Calculated properties

r2SCAN+rVV10 with HSE06 band edges gives a film of Cu2CdSnTe4(001) on lanthanum phosphide (100) a valence offset (film less substrate) of -0.16 eV and a conduction offset (film less substrate) of 0.28 eV.

r2SCAN+U predicts that Cu3RuO6 [R-3] has a states at the Fermi level of 0.25 per eV per atom.

HSE06 hybrid DFT predicts that iron(II) pyroborate [P-1] has a spin moment of Fe of 3.43 μB.

HSE06 with spin–orbit coupling predicts that conduction-band electrons in α-lanthanum disulphide [P21/c] has a Seebeck coefficient at 900 K (doping 1e+18 per cm³) of -519 μV/K, a Seebeck coefficient at 900 K (doping 1e+19 per cm³) of -323 μV/K and a Seebeck coefficient at 900 K (doping 1e+20 per cm³) of -144 μV/K.

r2SCAN meta-GGA gives La2Pt5Ga4 [Fmmm] an elastic constant (C11) of 253 GPa, an elastic constant (C12) of 80.5 GPa, an elastic constant (C13) of 110 GPa, an elastic constant (C22) of 174 GPa, an elastic constant (C23) of 89.8 GPa and an elastic constant (C33) of 219 GPa.

DFT (PBEsol) gives ordered MgS0.8Se0.2 [I4/mmm] an elastic Debye temperature of 520.8 K.

r2SCAN+rVV10 predicts that C15H14N4O4 [P-1] has a calculated band gap of 1.8 eV.

Measurements on Bi2Se3 (R-3m) find a formation enthalpy of -139.6 kJ/mol (powder, 298 K, EMF of concentration cells). r2SCAN+rVV10 predicts that guanajuatite (bismuth triselenide) (non-spin-polarized) has an energy of formation of -0.4 eV per atom.

vdW-DF-cx predicts that Mg4Pt3In [P4/mmm] has a density of states within about 0.2 eV of the Fermi level of 0.310 states/eV per atom.

DD-PBE0 gives neutral V_Y (site 3 of 3) in Y6TaNbO14 [C2/m] (cell size N_atoms = 44) a calculated gap between filled and empty levels of 2.705 eV, a net spin moment of the cell of 3 μB and a largest spin moment on one atom of 0.862 μB.

r2SCAN with HSE06 band edges gives V_S in Cu3P4S3Br3 [Pnma] (4c site (0.44, 0.25, 0.38), in equilibrium with the host's decomposition products) a formation energy with Fermi level at valence band top (charge 0) of 1.17 eV, a formation energy with Fermi level at valence band top (charge -1) of 3.14 eV and a formation energy with Fermi level at valence band top (charge -2) of 5.65 eV.

r2SCAN+rVV10 predicts that Ag(HF2)F3 [P-1] has a nearest neighbours (H–F) of 1.14 Å and a nearest neighbours (Ag–F) of 1.88 Å.

DFT (PBEsol) gives NbMo4 [I4/m] a calculated band gap of 0.0 eV.

r2SCAN meta-GGA predicts that SrPbCdO4 [Pmc21] has a volume of 14 Å³ per atom.

HSE06 hybrid DFT gives V_Se in ordered Mg0.125Zn0.875Se [F-43m] (reduced coordinates (0.63, 0.63, 0.63), position 16e) (remark: further charges may be stable) a transition level above valence band (+2/0) of 1.65 eV and a transition level below conduction band (+2/0) of 0.84 eV.

r2SCAN meta-GGA predicts that Li2PuF8 [C2/m] has a mean electron mass of 22.00 electron masses.

r2SCAN+rVV10 with HSE06 band edges gives a film of gallium phosphide (100) on cubic lanthanum aluminate (100), lattice match 3 a valence offset (film less substrate) of 2.79 eV and a conduction offset (film less substrate) of 0.135 eV.

r2SCAN meta-GGA gives BaCaGe [Pnma] (T/K = 300) a frequency below which heat is carried in 100 nm grains (50%) of 38 cm-1 and a frequency below which heat is carried in 100 nm grains (90%) of 104 cm-1.

r2SCAN meta-GGA gives Co3InSnS2 [R-3m] a rms displacement along one axis at 0 K (Co) of 0.040 Å, a rms displacement along one axis at 0 K (In) of 0.039 Å, a rms displacement along one axis at 0 K (Sn) of 0.039 Å and a rms displacement along one axis at 0 K (S) of 0.045 Å.

r2SCAN and r2SCAN+rVV10 predicts that CaAu2F12 [P-4m2] has a refractive indices for light polarised (across c) of 1.599 and a refractive indices for light polarised (along c) of 1.594.

r2SCAN+rVV10 predicts that the dihafnium silicide (001)/tantalum carbide (100) interface has a work of separation of 3.92 J/m², a shortest distance across of 2.29 Å and a contact potential of 0.78 eV.

r2SCAN+rVV10 with HSE06 band edges gives V_H in C6H3Cl2OTl [P21/c] (defect on 4e at 0.14, 0.68, 0.57, at the chemical potentials of the phases the host would decompose to) a formation energy with Fermi level at valence band top (charge 0) of 2.05 eV and a formation energy with Fermi level at valence band top (charge -1) of 3.56 eV.

the study of doping limits (r2SCAN+rVV10, against HSE06's band edges) predicts that Rb2Te2 [P-62m] has a p-type doping limit above the valence-band top of 0.00 eV.

MACE-MPA-0 (machine-learned potential) predicts that Sb2Ti4O11 [C2/m] has a lowest optical phonon at the zone centre (negative if imaginary) of -113.7 cm⁻¹.